DFT results

Ag2PbSiS4 (No. 40) by hybrid DFT (HSE06) → calculated least direct gap 2.26 eV
Ho2ZnTiO6 (P21/m) by DFT-PBEsol → density 8.04 g/cm³
Sb2O2(SO4) (C2/c) by hybrid DFT (HSE06) → calculated least direct gap 5.17 eV
intermetallic La3Pr2Au4 (No. 193) by DFT (r2SCAN) → volume 28.7 Å³ per atom
Na2Mn3F12 (sodium manganese fluoride) (No. 146) by r²SCAN+U (remark: the magnetic order is undecided) → largest atomic moment 4.15 μB, magnetisation 0.26 T, lead of parallel spins over the best other order -3.9 meV per magnetic atom
Tl2CdGeS4 (No. 121) by r²SCAN+rVV10 → formation energy -0.57 eV per atom
HfSnC2 (hafnium tin carbide) (No. 115) by HSEsol → calculated band gap 1.34 eV
BaBi2F8 (barium bismuth fluoride) (No. 166) by DFT-PBE → density 7.00 g/cm³, energy above competing phases 91 meV/atom, cohesive energy 4.22 eV/atom
Na2LiScO2(N3)2 (No. 8) by r²SCANh → net magnetic moment 0.00 μB per atom
MgF2 (P42/nmc) by rev-vdW-DF2 → net magnetic moment 0.00 μB per atom
AlNbC2 (aluminum niobium carbide) (No. 187) by DFT-PBEsol → elastic constant C33 490.7 GPa, elastic constant C44 84.84 GPa, Drude plasma energy (mean over directions) 2.047 eV, Drude plasma energy (in the basal plane) 1.985 eV, Drude plasma energy (along c) 2.167 eV, resistivity times mean free path, ρλ (mean over directions) 48.24 10⁻¹⁶ Ω m²
Ba3Ho4O9 (barium holmium oxide) (No. 155), gap: HSE06, wavelength: 589, thickness: 500 by PBEsol with independent particles and HSE06's gap → spread of the onset of absorption between polarisations 0.31 eV, absorption coefficient at 589 nm 0.00 per μm, electronic permittivity by independent particles 3.96, Abbe number 36.4
KFeS2 (P21/c), transition: Néel by r²SCAN linear response, Monte Carlo → Néel temperature by linear response 696 K [experiment: KFeS2 (C2/c): Néel temperature = 250 K (by neutron diffraction and heat capacity)]
MgZn2O3 (magnesium zinc oxide) (No. 119), +3% uniaxial strain along [001] by DFT-PBEsol → volume 11.9 Å³ per atom
intermetallic Y2ReOs3 (No. 194) by DFT-PBE → volume 18.3 Å³ per atom
AgVF6 (silver vanadium fluoride) (No. 149), element: Li by r²SCAN+U → mean binding energy of Li in the voids 4.56 eV per atom, mean voltage on filling with Li 4.56 V, swelling on filling with Li 1.8 %, energy above rivals once filled with Li 6 meV per atom, mean voltage of filling it with Li 4.56 V
antifluorite lithium telluride, at 3 GPa by hybrid DFT (HSE06) → calculated band gap 3.27 eV
RuP3 (Im-3) by DFT-PBE → bulk modulus 152 GPa
InAl2PAs2 (P3m1) by DFT-PBEsol → lowest optical phonon at the zone centre (negative if imaginary) 47.10 cm⁻¹, mean lattice thermal conductivity at 300 K 17.28 W/(m K), lattice thermal conductivity across the c axis at 300 K 20.41 W/(m K), lattice thermal conductivity along the c axis at 300 K 11.03 W/(m K), mean lattice thermal conductivity at 300 K with a single isotope of each element 17.30 W/(m K)
Ti2VSi (titanium vanadium silicide) (No. 225) by DFT-PBE → density 4.95 g/cm³, energy above competing phases 152 meV/atom, cohesive energy 5.49 eV/atom, states at Fermi level 1.00 per eV per atom
KYS2 (potassium yttrium sulfide) (No. 166) by DFT-PBEsol → calculated smallest direct gap 2.878 eV
As2Kr (No. 194) by r²SCAN+D4 → formation energy 0.00 eV per atom
LiLaTi2O6 (lithium lanthanum titanium oxide) (No. 51) by DFT (r2SCAN) → volume 11.3 Å³ per atom
BaSb2Se4 (No. 14) by r²SCAN+rVV10 → density 5.59 g/cm³, energy above competing phases -19 meV/atom, cohesive energy 3.60 eV/atom
intermetallic Rh3In (No. 194) by DFT (r2SCAN) → net magnetic moment 0.00 μB per atom
Cr3WO6 (chromium tungsten oxide) (No. 146) by hybrid DFT (HSE06) → volume 10.1 Å³ per atom
Co2PdNi2 (R-3m) by DFT-PBE → net magnetic moment 1.03 μB per atom
Hg3Ta2O2F8 (No. 12) by r²SCAN+rVV10 with independent particles and HSE06's gap, where absorption reaches 1 per μm (remark: by direct transitions alone, 0.19 eV above the indirect gap) → photon energy at which absorption reaches 1 per μm 3.15 eV
Ac2NiTiO6 (actinium nickel titanium oxide) (No. 148) by DFT (r2SCAN) → volume 12.6 Å³ per atom
WCrO6 (tungsten chromium oxide) (No. 123), at 12 GPa by PET-OMat-S (machine-learned potential) → volume 12.9 Å³ per atom
HfNbC2 (hafnium niobium carbide) (No. 164), on the lattice of TaNbC2 by DFT-PBEsol → resistivity at 300 K 44.8 μΩ cm
ordered CdSe0.5S0.5 (No. 115) by DFT-PBEsol → density 5.266 g/cm³, mean distance to the nearest neighbour 2.561 Å, mean distance from S to its 4 nearest neighbours 2.540 Å, mean distance from Se to its 4 nearest neighbours 2.624 Å